{"formula": "CsCl-type TmAu", "xc": "r2SCAN+D3", "unit cell dimension a [angstrom]": 3.501, "measured": "a = 3.516 Å (CsCl type, 298 K)"}
{"formula": "CsCl-type ScIr", "xc": "optB88-vdW", "unit cell dimension a [angstrom]": 3.222, "measured": "a = 3.206 Å (diffraction)"}
{"formula": "C28H22O2S4", "sg": "P21/c", "case": "at 0.5 GPa", "xc": "r2SCAN+D3(BJ)", "unit cell dimension a [angstrom]": 10.54, "c [angstrom]": 20.16, "ρ [g/cc]": 1.517, "mean nearest-neighbour (NN) spacing [angstrom]": 1.191, "shortest bond length from H to its first coordination sphere [angstrom]": 1.078, "longest H bond length in the first coordination shell [angstrom]": 1.090, "measured": "C28H22O2S4 (P21/c): a = 10.771, b = 5.514, c = 20.877 Å (single crystal, 293 K, single-crystal X-ray diffraction, on the paper's own axes)"}
{"formula": "TaNb4Se2S2", "sg": "C2/m", "xc": "DFT (r2SCAN)", "unit cell dimension a [angstrom]": 13.74, "b-axis length [angstrom]": 3.379, "c [angstrom]": 9.557}
{"formula": "Al3NPAs", "sg": "Imm2", "case": "+1% uniaxial strain along [010]", "xc": "DFT (r2SCAN)", "unit cell dimension a [angstrom]": 3.675, "b-axis length [angstrom]": 3.716, "c [angstrom]": 15.06, "ρ [g/cc]": 3.244, "mean nearest-neighbour (NN) spacing [angstrom]": 2.185, "shortest bond length from N to its first coordination sphere [angstrom]": 2.021}
{"formula": "ordered TiTa0.5Nb0.5C", "sg": "P3m1", "xc": "DFT (r2SCAN)", "unit cell dimension a [angstrom]": 3.088, "c [angstrom]": 19.72}
{"formula": "MnAg2AuS4", "sg": "I-42m", "xc": "DFT (r2SCAN)", "unit cell dimension a [angstrom]": 5.659, "c [angstrom]": 10.78, "ρ [g/cc]": 5.732, "mean nearest-neighbour (NN) spacing [angstrom]": 2.310, "shortest bond length from Mn to its first coordination sphere [angstrom]": 2.201, "longest Mn bond length in the first coordination shell [angstrom]": 2.201}
{"formula": "KLiS", "sg": "P4/nmm", "xc": "hybrid DFT (HSE06)", "unit cell dimension a [angstrom]": 4.307, "c [angstrom]": 6.968, "ρ [g/cc]": 2.007, "mean nearest-neighbour (NN) spacing [angstrom]": 2.743, "shortest interatomic contact [angstrom]": 2.517, "measured": "a = 4.318, c = 6.962 Å (anti-PbFCl)"}